First-principles data

At the HSE06 level, tetragonal magnesium tin sulfide Mg2SnS4 [I-42m] (under biaxial strain of +1.2% in the (100) plane) shows a calculated Eg^dir of 3.667 eV, a strain energy of 0.839 meV/atom and a mean in-plane stress σ∥ (positive = tensile) of 0.464 GPa. In experiments on unstrained Mg2SnS4 (orthorhombic, Pnma), the band gap is 2.05 eV (approximate).
According to r²SCAN+rVV10, trigonal thallium thulium cadmium chloride TlTmCdCl6 [P-31c] has a Cl 3p PDOS per atom integrated over occupied states of 5.5 and an occupied Cl 3p band centre relative to the VBM of -1.92 eV.
At the r²SCAN level, monoclinic PbGe7SeTe7 [Cm] shows a hole effective mass (harmonic mean over directions) of 0.228 m_e.
According to r²SCAN+U, rhombohedral aluminum chromium oxide AlCrO3 [R-3] has a phonon contribution to the Helmholtz free energy (T = 50 K) of 86 meV/atom, a phonon contribution to the Helmholtz free energy (T = 100 K) of 86 meV/atom, a phonon contribution to the Helmholtz free energy (T = 200 K) of 82 meV/atom, a phonon contribution to the Helmholtz free energy (T = 298 K) of 73 meV/atom, a phonon contribution to the Helmholtz free energy (T = 600 K) of 13 meV/atom and a phonon contribution to the Helmholtz free energy (T = 1000 K) of -120 meV/atom.
At the PET-OMAD-S (machine-learned potential) level, monoclinic hafnium zirconium molybdenum oxide HfZrMo4O16 [C2] (under biaxial strain of +0.5% in the (001) plane) shows a strain energy of 0.393 meV/atom and a mean in-plane stress σ∥ (positive = tensile) of 0.940 GPa.
At the r²SCAN level, tetragonal Ca4Al6O12(SO4) [I-4] (remark: signs depend on the cell's orientation) shows an ionic contribution to the Pockels coefficient r63 of 0.65 pm/V, an ionic contribution to the Pockels coefficient r41 of 0.59 pm/V, an ionic contribution to the Pockels coefficient r13 of -0.38 pm/V and an ionic contribution to the Pockels coefficient r51 of -0.03 pm/V.
According to r²SCAN+U+rVV10, CsHgCo2Br8 [R-3] has a Co spin moment magnitude (with SOC) of 2.58 Bohr magnetons.
At the HSE06 level, orthorhombic tin oxide SnO2 [Ibam] (remark: doubtful: it includes the strain energy of another functional's geometry) shows a ΔEf of -1.38 eV/atom. Experiment gives SnO2 (rutile, P42/mnm) a formation enthalpy of -138.8 kcal/mol, or -2.006 eV/atom.
According to HSE06, Cu on Zn's site next to a vacancy of O in wurtzite ZnO [P63mc] has a double donor level (2+/+) above Ev of 1.59 eV, a double donor level (2+/+) below Ec of 0.94 eV, a transition level (+/−) above Ev of 1.94 eV and a transition level (+/−) below Ec of 0.59 eV.
At the r²SCAN level, MnHgCoF6 [P42nm] shows a net magnetization of 0.89 Bohr magnetons per atom.
According to HSEsol, monoclinic MgWO4 (applied [100]–[010] shear of +3.38%) has a calculated Eg^dir of 4.903 eV. Experimentally, unstrained MgWO4 (wolframite, monoclinic, P2/c) has a band gap of 4.06 eV.
According to r²SCAN, tetragonal MnAu4 intermetallic [I4/m] has a manganese 3d density of states at the Fermi energy per eV per manganese atom of 0.27 and a gold 5d density of states at the Fermi energy per eV per gold atom of 0.063.
According to HSE03, hexagonal Mg5Pd intermetallic [P-62m] (remark: without LO-TO splitting) has a highest phonon wavenumber at q = 0 (without LO–TO splitting) of 300 cm-1.
According to r²SCAN, rhombohedral Ca3MgHf3ZrO12 [R3] has a net magnetization of 0.00 Bohr magnetons per atom.
At the r²SCAN level, Ga7C [P63/mmc] shows a net magnetization of 0.00 Bohr magnetons per atom.
According to r²SCAN+rVV10, monoclinic AgTeSeBr [P21/c] has an average volume of silver atoms by Bader partitioning of 21.8 Å3, an average volume of tellurium atoms by Bader partitioning of 30.0 Å3, an average volume of selenium atoms by Bader partitioning of 29.2 Å3 and an average volume of bromine atoms by Bader partitioning of 33.3 Å3.
According to r²SCAN+rVV10, monoclinic thallium calcium cadmium bromide TlCaCdBr5 [C2/c] has an energy above hull (E_hull) of 64 meV/atom, an atomization energy per atom of 3.11 eV/atom, a density of 4.58 g/cm3 and a formation enthalpy with spin-orbit coupling of -1.419 eV/atom.
At the r²SCAN level, cubic V6CrCo intermetallic [Pm-3] shows an Im ε_inter at ħω = 0.5 eV of 119, an Im ε_inter at ħω = 0.75 eV of 73, an Im ε_inter at ħω = 1 eV of 69, an Im ε_inter at ħω = 1.25 eV of 55, an Im ε_inter at ħω = 1.5 eV of 54 and an Im ε_inter at ħω = 2 eV of 38.
According to r²SCAN, the complex formed by a tin substitutional and a sulfur substitutional in diamond cubic Si [Fd-3m] has an association energy (positive = bound) for (S_{Si}-Sn_{Si}) (q = +2) from S_{Si} (q = +2) + Sn_{Si} (q = 0) of 0.45 eV, an association energy (positive = bound) for (S_{Si}-Sn_{Si}) (q = +1) from S_{Si} (q = +1) + Sn_{Si} (q = 0) of 0.37 eV and an association energy (positive = bound) for (S_{Si}-Sn_{Si}) (q = 0) from S_{Si} (q = 0) + Sn_{Si} (q = 0) of 0.32 eV.
According to r²SCAN, orthorhombic La2Rh intermetallic [Pnma] has a mean ε2 over 800–2500 nm (interband only, no Drude term) of 34.
At the r²SCAN+rVV10 level, amorphous Sb55Se18Te16Ga11 (remark: a learned potential made the glass) shows a harmonic phonon specific heat at 500 K of 0.226 kJ/(kg K) and a harmonic phonon specific heat at 600 K of 0.226 kJ/(kg K).
According to PBEsol, hexagonal Ti4GaN2S [P-6m2] has a resistivity ρ at 300 K of 28.1 micro-ohm cm.
At the r²SCAN level, tetragonal Ag5ClF4 [I4/m] shows an electron effective mass mn* (density of states) of 0.39 m_e, an effective density of states in the conduction band at 300 K of 6e+18 cm^-3, a CB1–CB2 separation of 4.57 eV, a hole effective mass mp* of 2.0 m_e, a hole DOS mass mdh of 5.7 m_e and an effective density of states in the valence band at 300 K of 3.4e+20 cm^-3.
According to r²SCAN, a neutral N interstitial in Ag5Cu4 [P-3m1] (36-atom cell) has a mean density of states in a window of roughly ±0.4 eV centred on EF of 0.269 states/eV per atom.
At the r²SCAN+rVV10 shifted to the HSE06 gap level, tetragonal potassium indium bromide KIn4Br5 [I4/m] shows a long-wavelength index of refraction of 2.28, an optical permittivity ε_opt of 5.22, a refractive index at 589 nm of 2.59, a double refraction at long wavelengths of 0.061, a Δn(589 nm) of 0.139 and a direct absorption edge (α = 1 μm⁻¹) of 2.21 eV.
At the r²SCAN+rVV10 level, Hg substituting for In in Cs2KInCl6 [Fm-3m] (1 in 4) shows a net spin magnetization integrated over the cell of 1 Bohr magnetons and a highest spin magnetic moment among all atomic sites of 0.157 Bohr magnetons.
At the r²SCAN level, monoclinic ScMgAg4 intermetallic [C2/m] shows a scandium 3d density of states at the Fermi energy per eV per scandium atom of 1.11 and a silver 4d density of states at the Fermi energy per eV per silver atom of 0.034.
According to r²SCAN, hexagonal Y3Mg3Rh2Au intermetallic [P-62m] has a volume-specific absorption cross-section σ_abs/V of a small sphere in H₂O (400–700 nm) of 18 μm²/μm³ and a volume-specific absorption cross-section σ_abs/V of a small sphere in H₂O (700–1350 nm) of 5.2 μm²/μm³.
At the PBEsol+DMFT at 600 K with a fixed double counting, paramagnetic level, hexagonal ScNi5 intermetallic [P6/mmm] shows a DMFT bandgap Eg in the PM phase of 0.0 eV, a DFT+DMFT mass enhancement factor of 1.65, a DMFT electronic specific heat coefficient per formula unit of 35.1 mJ/(mol K²), a maximum DMFT instantaneous local moment √⟨m_z²⟩ of 1.03 Bohr magnetons and a maximum single-axis long-lived local moment of the paramagnetic phase from DMFT of 0.17 Bohr magnetons.
According to r²SCAN, cubic Ti6Ru7Al16 intermetallic [Fm-3m] has an average partial charge on titanium by Bader partitioning of 1.21 e, an average partial charge on ruthenium by Bader partitioning of -4.56 e and an average partial charge on aluminum by Bader partitioning of 1.54 e.
At the HSE06 + SOC level, conduction electrons in orthorhombic antiperovskite Ca3GeO [Pnma] shows a maximum PF/τ at 600 K of 13 ×10¹⁰ W/(m K² s) and a maximum PF/τ at 900 K of 22 ×10¹⁰ W/(m K² s).
At the PET-OMat-S (machine-learned potential) level, tetragonal Fe2PtNi3 intermetallic [P4/mmm] (under biaxial strain of -1.6% in the (001) plane) shows a cell volume per atom of 11.9 Å3/atom.